Computed values

HgGaAlTe2Se2 (C2, No. 5) was studied in r2SCAN+rVV10, where its volume equals 28.8 Å³ per atom.
silver indium telluride (R3m, No. 160) was studied in r2SCAN+rVV10, where its volume equals 33.6 Å³ per atom. Experiment gives AgInTe2 (I-42d) a volume of 33.02 Å³/atom (diffraction).
Within MACE-MPA-0 (machine-learned potential), SnGe4Si (Imm2) (at 4.5 GPa) is found to have a volume of 23.2 Å³ per atom.
hafnium (Fmm2, No. 42) was studied in r2SCAN, where its volume equals 22.4 Å³ per atom. When Hf (P63/mmc) is measured, the volume is 22.38 Å³/atom (diffraction).
Bi2SeS2 (R-3m, No. 166) was studied in r2SCAN+rVV10, where its volume equals 27.2 Å³ per atom.
RbAg5 (P6/mmm, No. 191) was studied in rev-vdW-DF2, where its volume equals 22.9 Å³ per atom.
CoAuF6 (P-1, No. 2) was studied in r2SCAN+U+rVV10, where its volume equals 13.0 Å³ per atom.
LaZrZn2Sb2 (P-3m1, No. 164) was studied in PBEsol, where its volume equals 22.4 Å³ per atom.
Mg3Pd4Si (I4/mmm, No. 139) was studied in r2SCAN, where its volume equals 15.1 Å³ per atom.
YSc2Ni3 (P4/mmm) was studied in LDA, where its volume equals 15.4 Å³ per atom.
Within r2SCAN, LiLa2CuO2S2 (P-4m2) is found to have a volume of 17.1 Å³ per atom.
iridium oxide (P4_2/mnm, No. 136) was studied in r2SCAN, where its volume equals 10.6 Å³ per atom. Experimentally, it has a volume of 10.68 Å³/atom (diffraction).
Rb2Li3I5 (C2/m, No. 12) was studied in r2SCAN+rVV10, where its volume equals 35.4 Å³ per atom.
InAl5P3Sb3 (P3m1, No. 156) ((0001) plane strained biaxially by +0.8%) was studied in mBEEF, where its volume equals 25.7 Å³ per atom.
Within PBEsol, Fe2CuAl3 (P4/mmm, No. 123) (-0.75% uniaxial strain parallel to [110]) is found to have a volume of 11.8 Å³ per atom.
K2HfTaO6 (P4/mmm) was studied in MACE-MPA-0 (machine-learned potential), where its volume equals 13.8 Å³ per atom.
Ba5Bi3O11 (Amm2, No. 38) was studied in r2SCAN, where its volume equals 18.5 Å³ per atom.
Within r2SCAN, YPdCuSn (F-43m, No. 216) is found to have a volume of 18.6 Å³ per atom.
Within SevenNet-0 (machine-learned potential), Sc2ZrO (Cmmm, No. 65) (remark: doubtful: it relaxed to a cell whose proportions differ from the given one's by over 8%) is found to have a volume of 17.9 Å³ per atom.
K4LaAc3Se8 (R-3m, No. 166) was studied in r2SCAN+rVV10, where its volume equals 33.4 Å³ per atom.
Nb2VFe3 (R-3m) was studied in r2SCAN, where its volume equals 13.9 Å³ per atom.
SeO2 (Aea2) was studied in SCAN+rVV10, where its volume equals 15.4 Å³ per atom. When SeO2 (P42/mbc) is measured, the volume is 14.75 Å³/atom (286 K, diffraction).
Within r2SCAN, CaCu2Zn4 (I4/mmm) is found to have a volume of 15.2 Å³ per atom.
LuTeCl (P4/nmm, No. 129) was studied in rMS-RPBEl, where its volume equals 24.4 Å³ per atom.